Computed values

[r2SCAN+rVV10] tetragonal Rb2HgO2(001)/tetragonal BaS3(100): work of separation = 0.17 J/m², shortest distance across = 3.36 Å, interface dipole = -0.68 eV
[DFT-r2SCAN] Nb2SnC MAX phase (space group P63/mmc), (10-12) surface: surface energy = 1.8 J/m²
[DFT-r2SCAN] tetragonal intermetallic Sc5CuIn4 (space group P4/mmm): bulk modulus = 76 GPa
[r2SCAN+rVV10 with HSE06 band edges] cubic CdSe(110) deposited on half-Heusler HoNiSb(110) (remark: 4f levels left out): valence offset (film less substrate) = -1.37 eV, conduction offset (film less substrate) = -0.40 eV
[DFT-r2SCAN] triclinic SnCdGeAsP (space group P1), (01-2) surface plane, outermost layer Ge, subsurface Sn: work function = 4.5 eV
[DFT-HSE06] monoclinic gallium aluminum antimonide (GaAl2Sb3) (space group Cc), antimony-on-aluminum antisite (Sb_Al), position 4a, x/a = 0.0, y/b = 0.42, z/c = 1.0: transition level above valence band (+2/+1) = 0.58 eV, transition level below conduction band (+2/+1) = 1.01 eV, transition level above valence band (+1/0) = 0.92 eV, transition level below conduction band (+1/0) = 0.67 eV, transition level above valence band (0/-1) = 1.56 eV, transition level below conduction band (0/-1) = 0.02 eV
[DFT-r2SCAN] G-phase Fe16Ta6Si7: shear modulus = 97.4 GPa, Young's modulus = 250 GPa, Poisson ratio = 0.28, density = 9.94 g/cm³, hydrostatic bulk modulus = 193 GPa, universal anisotropy index = 0.01
[HSE06+SOC] SrB2O4 (space group P21/c), holes (remark: The holes are so heavy that they may hop rather than move in bands, which the calculation assumes): highest power factor over relaxation time (300 K) = 12 ×10¹⁰ W/(m K² s), highest power factor over relaxation time (600 K) = 13 ×10¹⁰ W/(m K² s), highest power factor over relaxation time (900 K) = 13 ×10¹⁰ W/(m K² s)
[DFT-HSE06] amorphous N-Si (42.9 at.% Si, balance N), bismuth substitutional on silicon (Bi_Si), site-to-site average (remark: this method failed its lab check in oxides; a learned potential made the glass; the carrier often lies away from the defect): transition level above valence band (-1/-2) = 3.46 eV, transition level below conduction band (-1/-2) = 0.75 eV
[r2SCAN shifted to the HSE06 gap] monoclinic silver tin fluoride (Ag3SnF7) (space group Cm): refractive index at long wavelengths = 1.66, electronic permittivity = 2.75, refractive index at 589 nm = 1.69, birefringence at long wavelengths = 0.018, birefringence at 589 nm = 0.017, Abbe number = 30
[DFT-r2SCAN] rhombohedral calcium iridium oxide (Ca4IrO6) (space group R-3c): cohesive energy with spin-orbit coupling = 5.50 eV/atom
[DFT (LDA)] cubic intermetallic Pt2Li (space group Fd-3m): volume = 16 Å³ per atom; vs experiment: volume = 18.29 Å³/atom (diffraction)
[r2SCAN+U+rVV10] monoclinic Fe2O7C2 (space group C2/c): hole mass (at 3° from c) = 3.0 m_e, hole mass (along b) = 13 m_e, hole mass (at 3° from the normal to the bc plane) = 26 m_e
[r2SCAN+rVV10] tetragonal Ga2AsP(100) [zincblende (110)]/cubic Ge(100), fit 3: work of separation = 1.43 J/m², shortest distance across = 2.40 Å, interface dipole = 0.0222 eV
[DFT-r2SCAN] monoclinic potassium silver chloride (KAg5Cl6) (space group C2/m): distance to the next valence band = 0.00 eV
[DFT-r2SCAN] orthorhombic hafnium titanium telluride (HfTi2Te) (space group Pnma): magnetic moment = 0.0 μB per atom